Simulation summary

Formula & Symmetry & System & Functional & Result & experiment \\
\hline
beta-Si3N4 & - & O-on-N substitution adjacent to Si on the N site (O_{N}–Si_{N}) & r2SCAN meta-GGA & metastable (2+/+) level relative to the valence band maximum 2.46 eV; metastable (+/0) level relative to the valence band maximum 1.25 eV; metastable (2-/3-) level relative to the valence band maximum 4.91 eV & - \\
Ti5Ge3C & P63/mcm & - & r2SCAN meta-GGA & formation energy -0.84 eV atom⁻¹ & - \\
LiLa2WO6 & P21/c & - & r2SCAN+U & energy above the convex hull 26 meV atom⁻¹; theoretical density 7.40 g/cc & - \\
strontium cobalt zinc phosphide (SrCoZnP) & P4/nmm & - & r2SCAN + spin-orbit coupling & magnetic anisotropy constant K -0.19 MJ/m³; E_MCA -0.092 meV per magnetic atom; spin magnetization 0.07 T & - \\
Fe3Ge & Pm-3m & Cu substituting for Ge, 1 in 8 & r2SCAN+rVV10 & average DOS within approximately ±0.4 eV of the Fermi level 0.477 states/eV per atom; degree of spin polarisation around EF -8.67 %; largest single-site spin moment (m_max) 2.682 Bohr magnetons & - \\
GaCuTeSe & R3m & - & HSE06 hybrid DFT & computed energy gap including spin-orbit interaction 0.00 eV & GaCuTeSe (I-42d): band gap 1.5 eV (film, optical transmittance and reflectance) \\
Co7Pt & Fmm2 & - & r2SCAN meta-GGA & maximum local magnetic moment 1.99 Bohr magnetons; magnetization 1.69 T; magnitude of the spin polarisation P at the Fermi energy 66 %; energy of the lowest non-ferromagnetic order relative to the ferromagnetic state 130 meV per magnetic atom & - \\
MoRb2As2O9 & P-1 & - & r2SCAN meta-GGA & clamped-ion dielectric permittivity ε(∞) 2.89; ionic contribution to the dielectric constant 5.95; refractive index 1.70; n_max − n_min 0.147; normal-incidence reflectance below the band gap 0.067; electronic polarisability 22.0 Å³ per formula unit & - \\
thallium silver ruthenium fluoride (TlAg2RuF8) & P2/m & - & r2SCAN meta-GGA & magnetic moment per atom 0.00 μB per atom & - \\
Cs3TeH & Pm-3m & - & DFT (PBEsol) & bulk modulus B 13 GPa & - \\
Ti4VB6 & Cmmm & - & r2SCAN meta-GGA & imaginary part of the interband dielectric function at 0.5 eV 43; imaginary part of the interband dielectric function at 0.75 eV 36; imaginary part of the interband dielectric function at 1 eV 30; imaginary part of the interband dielectric function at 1.25 eV 31; imaginary part of the interband dielectric function at 1.5 eV 26; imaginary part of the interband dielectric function at 2 eV 17 & - \\
FrMoF4 & P4/mbm & - & r2SCAN+U & me* (∥ ab) 0.68 m_e & - \\